Computed values

[r²SCAN] Ru3Ti4W (P4/mmm): length of lattice vector a = 3.076 Å, unit-cell edge length c = 12.50 Å, mass density = 9.525 g/cm3, mean distance to the closest neighbouring atom = 2.667 Å, mean interatomic distance between titanium and its 8 nearest neighbouring atoms = 2.678 Å
[r²SCAN] SrAu3Ag2 (P6/mmm): length of lattice vector a = 5.662 Å, unit-cell edge length c = 4.607 Å
[r²SCAN] Fe4O11Sr4 (Cmmm) (remark: not the ground state): length of lattice vector a = 7.662 Å, b-axis length = 10.96 Å, unit-cell edge length c = 5.460 Å [experiment: a = 7.702, b = 10.974, c = 5.473 Å (diffraction, on the paper's own axes)]
[HSE] Al5Ga2P7 (Imm2): length of lattice vector a = 3.872 Å, b-axis length = 27.09 Å, unit-cell edge length c = 5.472 Å, mass density = 2.842 g/cm3, mean distance to the closest neighbouring atom = 2.369 Å, mean interatomic distance between aluminum and its 4 nearest neighbouring atoms = 2.370 Å
[rVV10] alpha-indium(I) chloride (P2_13): length of lattice vector a = 12.375 Å [experiment: a = 12.368 Å (diffraction)]
[GGA-PBEsol] nickel aluminate (I4_1/amd), substitutional Sc impurity at the Al site, substituted fraction x = 1/8: length of lattice vector a = 5.762 Å, unit-cell edge length c = 8.119 Å, average distance from the dopant site to its 6 nearest neighbors = 2.079 Å, volumetric strain based on volume per atom = 2.560 %
[HSE] Cs2NaO4Sb (I-4), at 1.5 GPa: length of lattice vector a = 6.427 Å, unit-cell edge length c = 8.174 Å, mass density = 4.667 g/cm3, mean distance to the closest neighbouring atom = 2.230 Å, shortest O–neighbor distance in the first coordination shell = 1.884 Å, longest O–X distance (X = first-shell neighbor) = 1.884 Å
[HSEsol] Magnéli phase V5O9 (P-1): length of lattice vector a = 5.452 Å, b-axis length = 6.872 Å, unit-cell edge length c = 8.336 Å, interaxial angle alpha = 70.77 deg, crystallographic angle β = 74.75 deg, unit cell angle ∠(a, b) = 72.05 deg [experiment: a = 5.47 Å (four-circle X-ray diffraction, on the paper's own axes)]
[r²SCAN] ZnSnAsSb (Cc), Ga substituting for Zn, 1 in 8: length of lattice vector a = 8.648 Å, b-axis length = 8.661 Å, unit-cell edge length c = 7.490 Å, average distance from the dopant site to its 4 nearest neighbors = 2.588 Å, volumetric strain based on volume per atom = 1.088 %
[r²SCAN] Ta3WIr4 (Pmmm), Ag substituting for Ir (next to 4 Ir and 8 Ta), 1 in 16: length of lattice vector a = 3.903 Å, b-axis length = 3.997 Å, unit-cell edge length c = 8.037 Å, average distance from the dopant site to its 12 nearest neighbors = 2.870 Å, volumetric strain based on volume per atom = 0.450 %
[GGA-PBEsol] In2PdSc, (001) film, film thickness ~11 Å, plane indexed on the ordered lattice: length of lattice vector a = 4.340 Å, b-axis length = 10.20 Å, mean distance to the closest neighbouring atom = 2.780 Å, thickness d from the bottommost to the topmost atom = 9.935 Å
[r²SCAN] NbPd2 (Immm): length of lattice vector a = 2.827 Å, b-axis length = 3.928 Å, unit-cell edge length c = 8.415 Å, mass density = 10.87 g/cm3, mean distance to the closest neighbouring atom = 2.795 Å